DFT results

| Crystal | Symmetry | System | Theory | Remark | Theoretical E_g [eV] | lab value |
|---|---|---|---|---|---|---|
| KTl2Zn2F7 | I4/mmm | - | HSE | - | 5.10 | - |
| Ag2In2GeSe6 | Cc | on the r2SCAN+rVV10 structure | r2SCAN0 | - | 2.25 | band gap 1.55 eV (300 K, optical absorption edge) |
| PdCuZn4 | C2/m | - | HSE | - | 0.00 | - |
| Ra2La2Fe4O11 | Cmmm | - | HSE | - | 3.31 | - |
| SrCaS2 | P4/mmm | - | HSE | - | 3.41 | - |
| Au7Rh | Fm-3m | on the lattice of Ir7Rh | HSE | - | 0.00 | - |
| C8H24Cl2N2Si4 | P2_1/c | - | HSE | - | 6.24 | - |
| alpha-Pt2Si | - | - | HSE | - | 0.00 | - |
| Y5ScAl4 | P4/mmm | (110) surface, 7.5 Å film | HSE12 | - | 0.00 | - |
| RaNi2S4 | P2_1/m | - | HSE | - | 2.01 | - |
| IF5 | Cmc2_1 | at 1 GPa | evGW0@PBEsol | - | 8.90 | - |
| Fr2RbBiBr6 | P21/c | - | r2SCAN+rVV10 | - | 3.86 | - |
| Zn6PbS6Se | R3m | on the lattice of Zn6HgS6Se | r²SCAN | - | 0.71 | - |
| Lu2Sc4Al2N | I4/mmm | - | HSE | - | 0.00 | - |
| Ge2SiAs3 | C2/m | - | HSE | - | 1.20 | - |
| TaTi2S5Se | P3m1 | - | PBEsol+DMFT | - | 0.00 | - |
| NiAs-type TiS | - | - | PBEsol+DMFT | - | 0.00 | - |
| La0.65Y0.35NbO4 | C2/c | chemically disordered alloy | HSE | - | 5.31 | - |
| LaCeH2Cl4 | P-6m2 | - | HSE | - | 4.34 | - |
| La4FeBi2 | I4/mmm | - | r2SCAN+rVV10 | - | 0.00 | - |
| SnMgO2 | P2_1/m | on the lattice of SnCdO2 | r2SCAN+D3(BJ) | - | 2.28 | - |
| Fr2NaTiF6 | C2/m | - | HSE | - | 3.22 | - |
| ZnCdHg4Se2Te4 | C2 | - | RS-DDH | doubtful: the step to a band edge, which was taken from another method's bands, may not hold here | 1.81 | - |
| Ca3Cu2Ge2P4 | P-3m1 | - | r2SCAN+rVV10 | - | 0.00 | - |
| LiPrSn | P6_3mc | - | HSE | 4f levels left out | 0.00 | - |
| LaAuS | R-3m | - | HSE | - | 0.00 | - |
| SrCuS2 | P4/nmm | - | r²SCAN | - | 0.00 | - |
| Na2CoMn2S6 | C2/m | - | r²SCAN | - | 0.00 | - |
| PaPuZr2N4 | P2/m | - | HSE | - | 0.00 | - |
| Na2NiGaO4 | P2/m | - | HSE | - | 1.92 | - |
| MnFe5CoGe | P2/m | +2% biaxial strain in the (100) plane | r²SCAN | - | 0.00 | - |
| C13H12O5 | P2_1 | - | HSE | - | 4.29 | - |